[r2SCAN+rVV10] Sc3SnB (Pm-3m): density = 4.41 g/cm³, energy above competing phases = -3 meV/atom, cohesive energy = 5.18 eV/atom, states at Fermi level = 0.24 per eV per atom
[r2SCAN] osmium gallium germanide (OsGaGe) (P4/nmm, No. 129): density = 11.31 g/cm³, cohesive energy = 4.99 eV/atom, states at Fermi level = 0.31 per eV per atom
[r2SCAN] SiOS (I212121, No. 24): density = 2.28 g/cm³, energy above competing phases = 110 meV/atom, cohesive energy = 5.27 eV/atom
[r2SCAN+rVV10] Tl4OF2 (R-3m): density = 9.06 g/cm³, energy above competing phases = 142 meV/atom, cohesive energy = 3.23 eV/atom
[vdW-DF-cx] cesium lithium platinum selenide (Cs3LiPt2Se4) (Immm, No. 71): density = 6.60 g/cm³, energy above competing phases = -3 meV/atom
[r2SCAN] Pa-Rh-In compound Pa2Rh2In (P4/mbm, No. 127): density = 12.35 g/cm³, cohesive energy = 6.00 eV/atom, states at Fermi level = 1.143 per eV per atom
[r2SCAN] rambergite (MnS): density = 3.38 g/cm³, energy above competing phases = -96 meV/atom, cohesive energy = 4.21 eV/atom; vs experiment: density = 3.248 g/cm³ (wurtzite); MnS (Fm-3m): cohesive energy = 773 kJ/mol, or 4.01 eV per atom (heats of formation)
[PBE] Cs-Sn compound CsSn2 (P-3m1, No. 164): density = 4.73 g/cm³, cohesive energy = 2.55 eV/atom, states at Fermi level = 0.51 per eV per atom
[PBE] rubidium telluride (Rb2Te) (I4/mmm, No. 139): density = 3.73 g/cm³, energy above competing phases = 126 meV/atom, cohesive energy = 2.21 eV/atom; vs experiment: Rb2Te (phase not stated): density = 3.62 g/cm³ (pycnometric)
[r2SCAN] ZrOS (P213, No. 198): density = 4.94 g/cm³, energy above competing phases = -31 meV/atom, cohesive energy = 6.63 eV/atom; vs experiment: density = 4.87 g/cm³ (cubic)
[r2SCAN] V2CH (P3m1): density = 5.49 g/cm³, energy above competing phases = -37 meV/atom, cohesive energy = 5.35 eV/atom, states at Fermi level = 0.45 per eV per atom
[PBE] Rb-Sn compound Rb4Sn9 (I4mm, No. 107): density = 4.16 g/cm³, energy above competing phases = -50 meV/atom, cohesive energy = 2.66 eV/atom
[r2SCAN] manganese osmium silicide (MnOsSi) (Pnma, No. 62): density = 10.63 g/cm³, energy above competing phases = -37 meV/atom, cohesive energy = 5.73 eV/atom, states at Fermi level = 0.37 per eV per atom
[r2SCAN+rVV10] R-Nb2O5 (C2/m, No. 12): density = 4.53 g/cm³, energy above competing phases = 29 meV/atom, cohesive energy = 6.87 eV/atom; vs experiment: Nb2O5 (phase not stated): density = 4.55 g/cm³, cohesive energy = 6.79 eV per atom
[PBEsol] wurtzite InSb (P63mc, No. 186), started as wurtzite: density = 5.668 g/cm³, mean distance to the nearest neighbour = 2.821 Å, lattice constant a = 4.599 Å, lattice constant c = 7.567 Å, shortest distance from In to another atom = 2.821 Å; vs experiment: InSb (P63mc): a = 4.571, c = 7.522 Å (nanostructure, X-ray diffraction); InSb (cubic, F-43m): density = 5.775 g/cm³ (300 K)
[r2SCAN+rVV10] Ag2PdO2 (Immm): density = 8.81 g/cm³, energy above competing phases = 29 meV/atom, cohesive energy = 3.64 eV/atom